Compound	Space group	System	experimental value	Functional	Result
Se3 Sn1 Te1 W1	C2/m	-	-	PET-OMAD-S (machine-learned potential)	G_Hill 14.76 GPa; polycrystalline Young's modulus (Hill) 37.47 GPa; highest Γ-point phonon frequency of the simulation cell 231.3 1/cm; ν_H 0.269; longitudinal wave velocity of the polycrystalline aggregate 2.615 km/s; aggregate shear-wave velocity V_S 1.470 km/s
rock-salt CaTe	Fm-3m	-	-	DFT-PBEsol	G_Hill 25.64 GPa; polycrystalline Young's modulus (Hill) 63.57 GPa; single-crystal elastic constant C11 94.66 GPa; single-crystal elastic constant C12 13.75 GPa; single-crystal elastic constant C44 18.73 GPa; highest Γ-point phonon frequency of the simulation cell 171.4 1/cm
CuAu-type In0.5Ga0.5P	-	-	-	DFT-PBEsol	G_Hill 40.36 GPa; polycrystalline Young's modulus (Hill) 102.8 GPa; single-crystal elastic constant C11 136.7 GPa; single-crystal elastic constant C12 31.40 GPa; single-crystal elastic constant C13 57.47 GPa
B1 MgO	-	-	shear modulus = 132 GPa (298 K), Young's modulus = 332 GPa (Kodak Irtran 5), transverse speed of sound = 6.04 km/s (rock salt, 293 K, Hill average of single-crystal constants, resonance), Debye temperature = 946 K (periclase, single crystal)	DFT-PBEsol	G_Hill 125.3 GPa; polycrystalline Young's modulus (Hill) 297.2 GPa; aggregate shear-wave velocity V_S 5.920 km/s; elastic-constant Debye temperature T_D 921.9 K
F4 Li1 Sc1	R-3m	-	-	PET-MAD-S 1.6+D3(BJ) (machine-learned potential)	G_Hill 33.88 GPa; polycrystalline Young's modulus (Hill) 87.78 GPa; single-crystal elastic constant C11 162.2 GPa; single-crystal elastic constant C12 58.10 GPa; single-crystal elastic constant C13 44.12 GPa; single-crystal elastic constant C33 76.76 GPa
zinc-blende AlAs	F-43m	external pressure of 8 GPa	AlAs (F-43m) at ambient pressure: shear modulus = 42.4 GPa, Young's modulus = 116 GPa; AlAs (zinc blende, F-43m) at ambient pressure: C12 = 57.2 GPa (300 K), C44 = 59.5 GPa (300 K); AlAs (zincblende, F-43m) at ambient pressure: C11 = 119.9 GPa	DFT-PBEsol	G_Hill 40.24 GPa; polycrystalline Young's modulus (Hill) 107.0 GPa; single-crystal elastic constant C11 136.8 GPa; single-crystal elastic constant C12 87.75 GPa; single-crystal elastic constant C44 56.06 GPa
α-MgH2	P4_2/mnm	-	-	DFT-PBEsol	G_Hill 32.68 GPa; polycrystalline Young's modulus (Hill) 80.97 GPa; single-crystal elastic constant C11 68.72 GPa; single-crystal elastic constant C12 41.12 GPa; single-crystal elastic constant C13 31.12 GPa
wurtzite GaP	P63mc	-	GaP (F-43m): shear modulus = 55.3 GPa (isotropic average of measured elastic constants), Young's modulus = 140 GPa	PET-MAD-S 1.6+D3(BJ) (machine-learned potential)	G_Hill 51.01 GPa; polycrystalline Young's modulus (Hill) 126.9 GPa; single-crystal elastic constant C11 157.1 GPa; single-crystal elastic constant C12 53.00 GPa; single-crystal elastic constant C13 34.37 GPa; single-crystal elastic constant C33 184.6 GPa
H2 Mg1 O5 W1	P-1	-	-	PET-OMAD-S (machine-learned potential)	G_Hill 26.07 GPa; polycrystalline Young's modulus (Hill) 67.20 GPa; highest Γ-point phonon frequency of the simulation cell 3470 1/cm; ν_H 0.289; longitudinal wave velocity of the polycrystalline aggregate 4.414 km/s; aggregate shear-wave velocity V_S 2.404 km/s
cristobalite-type BPO4	-	(110) in-plane biaxial strain of +1.5%	-	DFT-PBEsol	G_Hill 59.68 GPa; polycrystalline Young's modulus (Hill) 129.9 GPa; ΔE vs. the undeformed cell 2.337 meV atom⁻¹; mean biaxial stress (tension positive) 2.492 GPa; ν_H 0.088
double perovskite Cs2NaBiCl6	-	-	-	DFT-PBEsol	G_Hill 10.18 GPa; polycrystalline Young's modulus (Hill) 26.08 GPa; single-crystal elastic constant C11 41.95 GPa; single-crystal elastic constant C12 8.82 GPa; single-crystal elastic constant C44 7.27 GPa
BAl2As2Sb	I-4m2	-	-	DFT-PBEsol	G_Hill 39.68 GPa; polycrystalline Young's modulus (Hill) 101.4 GPa; single-crystal elastic constant C11 134.4 GPa; single-crystal elastic constant C12 30.77 GPa; single-crystal elastic constant C13 55.13 GPa; single-crystal elastic constant C33 136.9 GPa